First-principles data

When Y2Ti2O5Te2 [I4/mmm] is calculated with r2SCAN+rVV10, the bulk modulus is 61 GPa.

When intermetallic Fe3Ga2 [I4/mmm] is calculated with r2SCAN, the energy of formation is -0.05 eV/atom.

When intermetallic Ti5MoPt2 [I4/mmm] is calculated with r2SCAN, the electrons per atom (filled shells, Ti 3d) is 2.9, the band centre from the Fermi level (filled shells, Ti 3d) is -1.72 eV, the electrons per atom (filled shells, Mo 4d) is 5.5, the band centre from the Fermi level (filled shells, Mo 4d) is -1.76 eV, the electrons per atom (filled shells, Pt 5d) is 8.9 and the band centre from the Fermi level (filled shells, Pt 5d) is -4.24 eV.

When YMnO4 (yttrium manganese oxide) [I41/amd] is calculated with r2SCAN+U, the calculated band gap is 1.71 eV.

We ran r2SCAN on the (130) surface of Sc4BiS2 (scandium bismuth sulfide) [Cmcm] (outermost layer Bi, subsurface Sc) and found that its work function is 3.34 eV.

When intermetallic BaNiCu [P-6m2] (on the lattice of BaNiZn) is calculated with r2SCAN, the resistivity times mean free path, ρλ (mean over directions) is 18.35 10⁻¹⁶ Ω m², the resistivity times mean free path, ρλ (in the basal plane) is 14.18 10⁻¹⁶ Ω m² and the resistivity times mean free path, ρλ (along c) is 44.69 10⁻¹⁶ Ω m².

We ran HSE06 on ZnNi2Si2 (zinc nickel silicide) [I4/mmm] and found that its density of states within about 0.2 eV of the Fermi level is 0.336 states/eV per atom.

We ran r2SCAN on intermetallic BaZn2Al [Cmcm] (remark: elastically unstable) and found that its elastic constant (C11) is 85.6 GPa, its elastic constant (C12) is 13.8 GPa, its elastic constant (C13) is 34.5 GPa, its elastic constant (C22) is 68.9 GPa, its elastic constant (C23) is 20.3 GPa and its elastic constant (C33) is 83.6 GPa.

We ran PBEsol+D3(BJ) on AlSb (aluminum antimonide) [Cm] (remark: doubtful: it includes the strain energy of another functional's geometry) and found that its energy of formation is 0.17 eV/atom. As measured, AlSb (F-43m) has a formation enthalpy of -12.034 kcal/mol, or -0.26092 eV/atom (298 K).

When RbCsSc2Te4 (rubidium cesium scandium telluride) [P-6m2] is calculated with LDA, the lowest optical phonon at the zone centre (negative if imaginary) is 34.60 cm⁻¹.

We ran r2SCAN on HfTiN2 [R-3m] and found that its shear modulus is 178 GPa and its Young's modulus is 439 GPa.

When magnetite (Fe3O4) [Fd-3m] is calculated with HSE06, the volume is 10.8 Å³/atom. Experiment gives it a volume of 10.49 Å³/atom (diffraction).

When FeCoZnGe [I-4m2] is calculated with r2SCAN, the quadrupole coupling size (Ge) is 15.0 MHz and the highest NQR line (Ge) is 2.50 MHz.

When Sc4TaCo5 [P4/mmm] is calculated with r2SCAN, the resistivity times mean free path along worst axis is 83.5 ×10⁻¹⁶ Ω m².

When Sr2GdBiO6 (strontium gadolinium bismuth oxide) [P21/c] (at 300 K) is calculated with r2SCAN, the median free path (heat carriers) is 37 nm, the median speed (heat carriers) is 2.7 km/s and the median lifetime (heat carriers) is 12 ps.

When La2RhPtGe4 (lanthanum rhodium platinum germanide) [Amm2] is calculated with r2SCAN, the states at Fermi level with spin-orbit coupling is 0.43 per eV per atom.